Calculated properties

At the r²SCAN level, a (103)-oriented surface of YbNi₂Ge₂ in I4/mmm (Ni-terminated, with Ge beneath) shows an outward relaxation of surface Ni atoms relative to the slab center of -0.42 Å.

According to r²SCAN, Mg₂Hg₂Se₃Te in R3m (cell parameters taken from Cd₂Hg₂Se₃Te) has an average nearest-neighbor distance ⟨dNN⟩ of 2.663 Å and a Mg-site bond length averaged over the 4 nearest neighbours of 2.689 Å.

At the r2SCAN+rVV10 level, La₆Sb₃As₂P in C2/m shows a small-sphere absorption in water over the 400–700 nm range of 11 μm²/μm³ and a small-sphere absorption in water over the 700–1350 nm range of 5.1 μm²/μm³.

At the r²SCAN level, Hg₂PO₃F (mercury(I) monofluorophosphate) in Ibam shows a wavenumber of the most intense infrared band of 1030 1/cm, a band strength A of the most intense IR absorption of 1270 km/mol, an IR intensity summed over all modes of 4592 km/mol and a highest polar LO phonon frequency of 1171 1/cm.

According to r²SCAN, La₈CuAg₂ in C2/m has a reflectance (λ = 450 nm) of 62 %, a reflectance (λ = 550 nm) of 68 %, a reflectance (λ = 633 nm) of 69 % and a reflectance (λ = 650 nm) of 69 %.

At the PBEsol level, TaNbPd in P4/nmm shows a bulk elastic modulus of 209 GPa.

As measured, BaAg2S2 (P-3m1) has a volume of 23.97 Å³/atom (diffraction). At the revTPSS level, BaAg₂S₂ in P3̄m1 shows an average volume per atom of 23.7 Å³ per atom.

At the r2SCAN with spin–orbit coupling level, K₆SrI₈ in Fm3̄m shows an electronic band gap at the r2SCAN+SOC level of 4.47 eV.

At the r2SCAN+rVV10 shifted to the HSE06 gap level, TlBiTe₂ (thallium bismuth telluride) in R3̄m shows a calculated onset energy in excess of the band gap Eg of 0.41 eV, an E_onset (direct absorption, α = 10/μm) of 1.48 eV, an absorption coefficient at 589 nm from direct transitions of 77 per μm and a maximum theoretical PV efficiency for a 0.5-micrometer-thick absorber (direct absorption only) of 17.4 %.

At the PBEsol level, PtAl₄ in I4/mmm (remark: without LO-TO splitting) shows a top zone-centre optical mode of 331 1/cm.

According to r2SCAN+U, Rh₂Th₂O₇ in Fd3̄m has an average volume per atom of 13.0 Å³ per atom.

According to r2SCAN with HSE06 band edges, a S interstitial (Sᵢ) in Na₂Cu₂ZrS₄ in C2/m (optimal growth conditions for forming the defect) has an energy of defect formation with the Fermi level at the gap centre of 1.76 eV.

According to r2SCAN+rVV10, amorphous zirconium hafnium barium oxynitride (Zr₀.₄₁Hf₀.₃₂Ba₀.₂₇O₀.₇₄₂N₀.₆₅₈) (remark: a learned potential made the glass) has a material density of 6.592 g cm⁻³, an E of 91.9 GPa, a cation coordination number (mean) of 5.71, a bond length averaged over all bonds of 2.334 Å and an energy of formation of -2.58 eV per atom.

At the r2SCAN+rVV10 level, a hexagonal C(0001)/triclinic CaGe₂O₅(101̄) stack shows a shortest nearest-neighbor distance across the interface of 2.81 Å and an interface dipole of -0.172 eV.

At the r2SCAN+rVV10 level, KGdAu₂Sb₂ in P3̄m1 shows a saturation magnetization of 0.50 T and a spin polarization at the Fermi level of 48 %.

At the r2SCAN with spin–orbit coupling level, Hf₂Pt₂InSb in I4̄2d (remark: The undoped crystal's own electrons and holes change the coefficient by 10 μV/K or more up to 10¹⁸ per cm³ at 900 K, and the second set's often at heavier doping and lower temperature too. Those values hang on the gap, and on giving electrons and holes the same relaxation time. HSE06 gives these bands a gap of 1.10 eV) shows an intrinsic conductivity normalised by the relaxation time τ at 600 K of 0.0013 ×10¹⁸ per Ω m s and an intrinsic conductivity normalised by the relaxation time τ at 900 K of 0.044 ×10¹⁸ per Ω m s.

According to r2SCAN+rVV10, a cubic Bi₁₂GeO₂₀(100)/HfO₂(100) (Pca2₁) stack, coincidence cell 2 has a work of interfacial separation of 1.44 J/m^2 and a shortest nearest-neighbor distance across the interface of 2.05 Å.

At the r²SCAN level, LaVN3 in P1 shows an elastic tensor component C44 of 49.7 GPa, an elastic tensor component C55 of 91.2 GPa, an elastic tensor component C66 of 80.9 GPa, an elastic tensor component C14 of 7.5 GPa, an elastic tensor component C15 of 20.1 GPa and an elastic tensor component C16 of 8.3 GPa.

According to an index that was given by hand, Hf₅N₄ in P3̄m1 (gap: HSE06, wavelength: 193, period: 100, width: 30, height: 150) (remark: with an index that was given by hand) has a wire-grid polarizer extinction ratio at 193 nm of 45.6 dB, an optical transmission through the wire-grid polarizer (WGP) at 193 nm of 28 %, a film RI at 193 nm of 2.16 and a film extinction coefficient at 193 nm of 1.16.

At the r²SCAN level, ZrMn₄Ge₆ in Fmm2 shows a formation energy per atom of -0.04 eV per atom.

According to vdW-DF2, Sr₂YFeO₆ in Fm3̄m has a modulus of rigidity (Hill average) of 51.03 GPa, an E_Hill of 135.4 GPa, a stiffness matrix element C11 of 212.5 GPa, a stiffness matrix element C12 of 89.26 GPa, a stiffness matrix element C44 of 44.96 GPa and a largest atomic spin magnetic moment of 2.315 μB.

According to r²SCAN, Ti₄SnC₃ in P6₃/mmc has a D_calc of 5.76 g cm⁻³, an energy above the convex hull of competing phases of 1 meV per atom, a cohesive energy Ec of 6.51 eV per atom and a density of states at the Fermi level of 0.33 per eV per atom.

At the a dielectric-dependent hybrid with spin–orbit coupling level, La0.5Y0.5Ga0.25In0.75O3/LaScO3 on La0.5Y0.5Ga0.25In0.75O3(001) (remark: this method failed a lab check: barrier for electrons) shows an electron barrier from La₀.₅Y₀.₅Ga₀.₂₅In₀.₇₅O₃ into LaScO₃ of 1.118 eV.

According to r²SCAN, CoSbP in Pbca has an energy above the convex hull of 43 meV per atom, a cohesive energy Ec of 3.86 eV per atom, a D_calc of 7.24 g cm⁻³ and a formation energy per atom including spin-orbit coupling of -0.303 eV per atom.

At the r2SCAN+rVV10 level, NaSrAs in P6̄2m shows a mean atoms-in-molecules (AIM) charge on Na of 0.77 e, a mean atoms-in-molecules (AIM) charge on Sr of 1.37 e and a mean atoms-in-molecules (AIM) charge on As of -2.14 e.

According to r²SCAN, a (100)-oriented surface of LaPtO₃ in Pbcm (LaO₂-terminated, with O beneath) has an outward relaxation of surface O atoms relative to the slab center of -0.09 Å and an outward relaxation of surface La atoms relative to the slab center of -0.24 Å.

According to r²SCAN, CaZr2Ir3 in P4/mmm has an imaginary part of the dielectric constant due to interband transitions at 3 eV of 12 and an imaginary part of the dielectric constant due to interband transitions at 5 eV of 12.

According to r2SCAN+U, KCrCl₂F in P4/mmm has an ε1 at 633 nm of 4.1 and an optical dielectric constant (imaginary part, 633 nm) of 1.6.

According to r2SCAN+U, K₂MgMnF₆ in Fm3̄m has an E(VB) − E(VB−1) in the spin channel of the valence-band maximum of 0.01 eV.

According to r²SCAN, Tl₂Bi₂Te in R3̄m has a formation energy per atom of -0.19 eV per atom.

At the r²SCAN level, ScPdAu₄ in C2/m shows a shear modulus of elasticity of 39.6 GPa, an E of 109 GPa, a Poisson's ratio ν of 0.38, a D_calc of 15.1 g cm⁻³, a bulk modulus (K) of 150 GPa and a universal anisotropic index of 1.1.

At the r²SCAN level, Zr₂NbSn in P4/mmm shows a mean Zr Bader volume of 17.3 Å^3, a mean Nb Bader volume of 23.0 Å^3 and a mean Sn Bader volume of 27.3 Å^3.